| Formula | Symmetry | System | Method | Remark | Result | measured |
|---|---|---|---|---|---|---|
| monoclinic Nb₂SnTe₄ | P2₁/c, no. 14 | - | r²SCAN+rVV10 | - | shear modulus 23.1 GPa; Young's modulus 57.6 GPa; Poisson ratio 0.24; density 6.89 g/cm³; hydrostatic bulk modulus 28.0 GPa; universal anisotropy index 6.1 | - |
| monoclinic C₁₅H₁₀F₅NO | Cc, no. 9 | - | r²SCAN+rVV10 | - | calculated band gap 3.86 eV | - |
| monoclinic Br₈PaSn₂ | C2/m, no. 12 | - | r²SCAN+rVV10 | - | nearest neighbours (Sn–Br) 2.58 Å; nearest neighbours (Pa–Br) 2.78 Å | - |
| orthorhombic ordered Ba₀.₅Ca₀.₅Ge₂ | Immm, no. 71 | - | r2SCAN meta-GGA | - | quadrupole coupling size (Ca) 1.67 MHz; highest NQR line (Ca) 0.330 MHz; field gradient Vzz (Ge) 7.60 ×10²¹ V/m²; field gradient's asymmetry (Ge) 0.73; quadrupole coupling size (Ge) 36.0 MHz; highest NQR line (Ge) 5.73 MHz | - |
| orthorhombic Pt₂SnSr₂ | Immm, no. 71 | - | r2SCAN meta-GGA | - | electron-phonon coupling constant λ 0.451; electrons' mean free path at 300 K 6.119 nm | - |
| orthorhombic I₃KO₁₃V₂ | Ima2, no. 46 | - | r²SCAN+D4 | - | volume 14.8 Å³/atom | volume 15.30 Å³/atom (293 K, diffraction) |
| monoclinic O₈P₂PtSr | C2/m, no. 12 | - | r2SCAN meta-GGA | - | field gradient Vzz (Sr) -9.28 ×10²¹ V/m²; field gradient's asymmetry (Sr) 0.24; quadrupole coupling size (Sr) 68.5 MHz; highest NQR line (Sr) 11.4 MHz; field gradient Vzz (P) -2.96 ×10²¹ V/m²; field gradient's asymmetry (P) 0.10 | - |
| HfZr7S4 | Cm | - | DFT (PBEsol) | - | formation energy -1.15 eV/atom | - |
| orthorhombic AlMg₄Sc₃ | Immm, no. 71 | - | r2SCAN meta-GGA | - | plasma energy 3.3 eV; root mean square Fermi speed 0.37 ×10⁶ m/s; states of both spins at Fermi level 0.68 per eV per atom; electron phonon coupling lambda 0.26; transport electron phonon coupling 0.27; phonon energy below which half of the transport coupling lies 18 meV | - |
| tetragonal Ir₂LaNSi₂ | I4/mmm, no. 139 | - | r2SCAN meta-GGA | - | mean Bader charge (La) 1.78 e; mean Bader charge (Ir) -1.74 e; mean Bader charge (Si) 2.00 e; mean Bader charge (N) -2.31 e | - |
| amorphous W–Si–N (60 at.% W, 20 at.% Si and 20 at.% N) | - | - | r2SCAN meta-GGA | a learned potential made the glass | harmonic heat capacity (100 K) 0.104 J/(g K); harmonic heat capacity (150 K) 0.135 J/(g K); harmonic heat capacity (200 K) 0.155 J/(g K); harmonic heat capacity (250 K) 0.169 J/(g K); harmonic heat capacity (300 K) 0.178 J/(g K); harmonic heat capacity (400 K) 0.190 J/(g K) | - |
| orthorhombic ordered In₀.₅Ga₀.₂₅Al₀.₂₅P | Amm2, no. 38 | - | HISS+SOC | - | calculated smallest direct gap 2.293 eV | - |
| VWMo2 | P4/mmm | - | r2SCAN meta-GGA | - | unscreened plasma energy of free electrons 7.20 eV; lowest plasmon 10.91 eV; plasmonic quality −ε1/ε2 at 633 nm 0.09; sunlight absorbed by an opaque piece 35 %; daylight through a 10 nm film 17 %; width of hyperbolic range 0.00 eV | - |
| tetragonal Fe₂Pd₉V | P4/mmm, no. 123 | - | r2SCAN meta-GGA | - | electrons per atom (filled shells, V 3d) 3.6; band centre from the Fermi level (filled shells, V 3d) -1.90 eV; electrons per atom (filled shells, Fe 3d) 6.3; band centre from the Fermi level (filled shells, Fe 3d) -4.13 eV; electrons per atom (filled shells, Pd 4d) 9.3; band centre from the Fermi level (filled shells, Pd 4d) -2.98 eV | - |
| monoclinic O₆Se₂Ti | P2₁/c, no. 14 | Li interstitial defect (Liᵢ), under the most favorable growth conditions for the defect | r²SCAN with HSE06 band edges | further charges may be stable | formation energy with Fermi level at valence band top (charge +1) -1.98 eV; formation energy with Fermi level at valence band top (charge 0) 1.43 eV | - |
| monoclinic Cl₆CuRa₂ | P2₁/c, no. 14 | - | r²SCAN+rVV10 | - | volume 28.9 Å³/atom | - |
| tetragonal Pd₈Zr | I4/mmm, no. 139 | at a pressure of 2 GPa | DFT (PBEsol) | - | density of states within about 0.2 eV of the Fermi level 0.934 states/eV per atom | - |
| trigonal N₄O₂Zr₉ | P3̄c1, no. 165 | - | r2SCAN meta-GGA | - | phonon-limited resistivity at 300 K 63.0 μΩ cm | - |
| Hf2IrAl3 | P63/mmc | (10-10) surface | r2SCAN meta-GGA | - | work function 3.81 eV | - |
| Cs3Ta(O2)4 | I-42m | - | HSE06 hybrid DFT | - | calculated band gap 5.31 eV | - |
| monoclinic Hf₂SSe₅Zr | Cm, no. 8 | (001)-plane biaxial strain: -2% | HSE06+D3 | - | longest distance from Hf to its first shell of neighbours 2.652 Å; strain normal to the (001) plane 0.683 % | - |
| triclinic ordered Ba₂SnSe₀.₅S₃.₅ | P1, no. 1 | - | DFT (PBEsol) | - | lowest optical phonon at the zone centre (negative if imaginary) 51.25 cm⁻¹; long-wavelength refractive index (mean over directions) 2.320 | - |
| monoclinic BiNa₂S₂ScSe₂ | P2/m, no. 10 | +1.5% (001) biaxial strain, out-of-plane dimension fixed | HSE06 hybrid DFT | - | calculated band gap 2.37 eV | - |
| K2ZrF6 | Cmcm | - | r2SCAN meta-GGA | has imaginary modes | electronic permittivity 2.25; refractive index 1.50; birefringence 0.022; reflectance below the gap 0.040; electronic polarisability 9.09 Å³ per formula unit; highest polar longitudinal frequency 564 cm-1 | K2ZrF6 (monoclinic, C2/c): refractive index 1.465 (at 589 nm, single value listed for a biaxial crystal) |